| Crystal | Space group | System | Theory | Remark | Result | expt. |
|---|---|---|---|---|---|---|
| NaInCl₃ | No. 146 | - | r2SCAN+rVV10 | - | ab-plane hole mass 5.8 mₑ; hole eff. mass (c direction) 2.4 mₑ | - |
| Ca₆Ag₂Sn₇ | No. 12 | - | r2SCAN | metallic, and in good metals electrons carry most of the heat | B/G 1.79; longitudinal sound velocity v_L 3.99 km/s; shear wave velocity 2.26 km/s; average speed of sound 2.51 km/s; Debye temperature 246 K; minimum lattice thermal conductivity 0.51 W m⁻¹ K⁻¹ | - |
| Yb2AlSi2 | P4/mbm | - | r2SCAN | - | ε_2^inter(3 eV) 19; ε_2^inter(5 eV) 7.4 | - |
| AgAlGeO₄ | No. 82 | hole-type charge carriers | HSE06 + spin-orbit coupling | - | Seebeck coefficient (1e+18 cm⁻³ doping, 300 K) 768 μV K⁻¹; Seebeck coefficient (1e+19 cm⁻³ doping, 300 K) 570 μV K⁻¹; Seebeck coefficient (1e+20 cm⁻³ doping, 300 K) 373 μV K⁻¹; Seebeck coefficient (1e+21 cm⁻³ doping, 300 K) 183 μV K⁻¹ | - |
| Ag2ZnP2O7 | P42/mnm | - | r2SCAN | - | Ag 4d orbital occupancy per atom 10; occupied Ag 4d band centre relative to the VBM -0.88 eV; Zn 3d orbital occupancy per atom 9.9; occupied Zn 3d band centre relative to the VBM -4.57 eV; P 3p orbital occupancy per atom 1.1; occupied P 3p band centre relative to the VBM -6.01 eV | - |
| Mg6Cu2Al | Immm | - | r2SCAN | - | free-carrier plasma energy without interband screening 4.73 eV; lowest plasmon energy 11.55 eV; −ε_1/ε_2 at 633 nm 1.7; solar absorptance α_s (opaque) 17 %; visible transmittance T_vis at a film thickness of 10 nm 20 %; bandwidth of hyperbolic dispersion 0.00 eV | - |
| RbCu₃TeSe | No. 156 | - | MACE-MPA-0 (machine-learned potential) | - | second-order elastic constant C44 13.46 GPa; Poisson's ratio (Voigt–Reuss–Hill average) 0.315; speed of sound (longitudinal, polycrystalline) 2.489 km/s; transverse acoustic velocity v_T in polycrystalline form 1.294 km/s; θ_D from elastic constants 138.6 K | - |
| BeCdSn₂As₄ | No. 82 | As monovacancy | r2SCAN+rVV10 with HSE06 band edges | further charges may be stable | acceptor ionization energy (0/1-) 0.30 eV; (0/1-) acceptor level below the conduction band 0.53 eV | - |
| CuSc₀.₆₃₃Ga₀.₃₆₇O₂ | No. 166 | configurationally random alloy | HSE06 | - | E_g to the CB edge at the BZ-boundary k-point (0.5, 0, 0.5) 3.64 eV | - |
| CaCdO₂ | No. 123 | - | HSE06 | - | calculated energy gap 0.00 eV | Cd0.5Ca0.5O (alloy, Fm-3m): optical gap = 2.83 eV |
| CsBiN | No. 12 | - | r2SCAN+rVV10 | - | average interband contribution to Im(ε) in the 800–2500 nm range 12 | - |
| TiNi7 | P4/mmm | - | r2SCAN | - | calculated energy gap 0.00 eV | - |
| Y₂IrAuC | No. 123 | - | r2SCAN | - | principal component of the electric field gradient at the yttrium site -12.9 ×10²¹ V/m²; η of the EFG at Y 0.49; principal component of the electric field gradient at the carbon site -3.54 ×10²¹ V/m²; η of the EFG at C 0.00 | - |
| Mo2Se3S | P3m1 | electrons | HSE06 + spin-orbit coupling | - | maximum power factor divided by relaxation time at 300 K 12 ×10¹⁰ W/(m K² s); maximum power factor divided by relaxation time at 600 K 34 ×10¹⁰ W/(m K² s); maximum power factor divided by relaxation time at 900 K 54 ×10¹⁰ W/(m K² s) | - |
| ZrS₃ | No. 11 | - | GFN1-xTB (tight binding) | doubtful: it relaxed to a cell whose proportions differ from the given one's by over 8% | harmonic average of the effective mass of holes over crystal directions 1.388 mₑ | hole mass = 0.87 m_e (along b, nano-ARPES) |
| In₇S₁₀ | No. 155 | - | r2SCAN+rVV10 | - | u_rms of In along c at 298 K 0.119 Å; rms displacement of In perpendicular to c at 298 K 0.132 Å; u_rms of S along c at 298 K 0.141 Å; rms displacement of S perpendicular to c at 298 K 0.134 Å | - |
| Co3Ir | P-6m2 | - | r2SCAN | - | avg. Bader charge (Co) 0.13 e; avg. Bader charge (Ir) -0.40 e | - |
| MgCd₂HgSe₄ | No. 121 | - | GLLB-SC | - | m_e* 0.12 mₑ | - |
| BaIn₆ | No. 125 | - | r2SCAN | - | bandwidth of hyperbolic dispersion 0.00 eV; average interband contribution to Im(ε) in the 800–2500 nm range 39 | - |
| YAsP₄ | No. 11 | (100) surface plane | r2SCAN | - | VBM depth below vacuum 4.77 eV | - |
| CaLa3Se4 | Pm-3m | - | r2SCAN+rVV10 | - | Drude plasma frequency 4.75 eV; root mean square (RMS) electron velocity on the Fermi surface 7.25 ×10⁵ m/s; ρλ 16.2 ×10⁻¹⁶ Ω m² | - |
| ZrSeTe | - | two-dimensional structure | HSE06 | doubtful | VBM depth below vacuum 5.17 eV | - |
| MgAlB₄ | No. 191 | m/n superlattice, m = 1, n = 1 | PBEsol | - | mean atomic volume 8.9 Å³/atom | - |
| Ni₃Ge₂O₅(OH)₄ | No. 157 | - | r2SCAN+U+rVV10 | - | electron mass m* in the basal (ab) plane 0.41 mₑ; m_e* along c 0.65 mₑ | - |
| LiSrYS₃ | No. 12 | - | r2SCAN | - | hole mass along an axis tilted 17° from [101] 0.68 mₑ; hole mass along an axis tilted 21° from [10−1] 2.4 mₑ; hole effective mass along the b axis 4.7 mₑ | - |
| NbWCrMn | No. 216 | - | r2SCAN | - | G 121 GPa; elastic modulus (E) 315 GPa; Poisson ratio (ν) 0.30; ρ_calc 11.5 g cm⁻³; bulk modulus 264 GPa; universal elastic anisotropy (A_U) 0.58 | - |
| RhIr₄ | No. 166 | - | r2SCAN | - | resistivity × MFP, worst axis 4.63 ×10⁻¹⁶ Ω m² | - |
| Na₃MgIr₂O₆ | No. 12 | - | r2SCAN shifted to the HSE06 gap | - | principal refractive index at 589 nm (14° from b) 1.99; refractive index (589 nm, 7° from c) 2.03; real part of the refractive index at 589 nm with the electric field 17° off the a axis 2.81 | - |
| Nb₅Cr₄Ru | No. 123 | - | r2SCAN | - | G 64.5 GPa; elastic modulus (E) 175 GPa; Poisson ratio (ν) 0.35; ρ_calc 8.54 g cm⁻³; bulk modulus 199 GPa; universal elastic anisotropy (A_U) 1.6 | - |
| PtPb4 on 4H-SiC(000-1) | - | - | r2SCAN with HSE06 band edges | this method failed its lab check | n-type barrier height 1.47 eV; p-type barrier height 1.67 eV | - |
| Si0.875Ge0.125/Si0.1875Ge0.8125 on Si(001) | - | - | HSE06 + spin-orbit coupling | - | E_c(second layer) - E_c(first layer) 0.267 eV; E_v(first layer) - E_v(second layer) -0.718 eV; calculated E_g(first layer) 1.022 eV; calculated E_g(second layer) 0.571 eV | - |
| Ca4SnBiH | Cmcm | - | r2SCAN+rVV10 | - | principal component of the electric field gradient at the hydrogen site -0.28 ×10²¹ V/m²; η of the EFG at H 0.05; absolute value of eQV_zz/h at the hydrogen nucleus 0.019 MHz; highest H NQR frequency 0.015 MHz | - |